* non-crystalline Ti33.33O66.67 (at.%), titanium-site molybdenum (Mo_Ti), ⟨…⟩ over sites: HSE06 (remark: this method missed its lab check; a learned potential made the glass) ε_vert(+2→+1) − E_VBM 3.78 eV, +2 → +1 charge transition level below the conduction band bottom, atoms fixed in the relaxed structure of charge state +2 0.47 eV, ε_vert(+1→+2) − E_VBM 1.74 eV, +1 → +2 charge transition level below the conduction band bottom, atoms fixed in the relaxed structure of charge state +1 2.50 eV, ε_vert(0→+1) − E_VBM 2.25 eV, 0 → +1 charge transition level below the conduction band bottom, atoms fixed in the relaxed structure of charge state 0 1.99 eV
* CuMgP2Y (P3m1, trigonal): r2SCAN effective e33 along the optimum direction 2.64 C m⁻², largest longitudinal piezoelectric modulus d 40.8 pC/N, largest shear piezoelectric modulus d 41.6 pC/N, absolute value of the hydrostatic piezoelectric charge coefficient 22.0 pC/N, maximum longitudinal piezoelectric voltage coefficient 127 mV m/N, largest electromechanical coupling k_t² 27.8 %
* L12 CrPt3 (Pm-3m): r2SCAN DOS near EF (about ±0.4 eV) 1.089 states/eV per atom, spin polarization near EF 50.86 %, largest single-site spin moment (m_max) 3.170 Bohr magnetons, orbital moment m_orb of the most strongly magnetic element 0.154 Bohr magnetons; vs expt.: ordered moment 2.88 μB (for Cr, polarized neutron diffraction)
* D024 Pd3Ti (P63/mmc, hexagonal), (10-11) surface plane, top layer TiPd, then Pd3Ti and, on the other side, top layer 2 Pd, then Pd3Ti: r2SCAN average surface formation energy 1.98 J/m², tensile surface stress averaged over both faces and all in-plane directions 1.9 N/m
* As4CaCu6K2O18 (C2, monoclinic): r²SCAN+U spin splitting between the valence band edges 0.28 eV, absolute difference between majority- and minority-spin CBM energies 0.05 eV
* Rh5Zn4Al (P4/mmm): r2SCAN ΔEf -0.6 eV per atom
* BiCa2O4 (Fd-3m, cubic), (110) surface plane, top layer a half layer of CaO2, then CaBiO2: r2SCAN out-of-plane displacement of outer oxygen atoms (positive away from the slab centre) -0.30 Å, out-of-plane displacement of outer calcium atoms (positive away from the slab centre) -0.20 Å
* IrTb3Te2 (C2/m, monoclinic): r2SCAN (remark: 4f moments left out) magnetic moment per atom 0.0 μB/atom
* amorphous H38C27Si24N11 at 2.478 g/cm³: r2SCAN (remark: a learned potential made the glass) static relative permittivity εr 7.44
* ordered Ba0.5Sr0.5Au (P4/mmm, tetragonal): r2SCAN DOS at EF with SOC 0.68 per eV per atom
* Br4In2KTl (P2/m, monoclinic): r²SCAN+rVV10 calculated VBM–CBM gap 1.9 eV
* Cu2SiO3 (Imm2): r²SCAN + SOC (remark: The undoped crystal's own electrons and holes change the coefficient by 10 μV/K or more up to 10¹⁸ per cm³ at 600 K and up to 10¹⁹ at 900 K, and the second set's often at heavier doping and lower temperature too. Those values, of which some even have their sign reversed, hang on the gap, and on giving electrons and holes the same relaxation time. r2SCAN usually makes a gap too narrow. HSE06 gives these bands a gap of 2.34 eV; The holes are so heavy that they may hop rather than move in bands, which the calculation assumes) intrinsic Seebeck coefficient at 600 K -676 μV/K, intrinsic Seebeck coefficient at 900 K -474 μV/K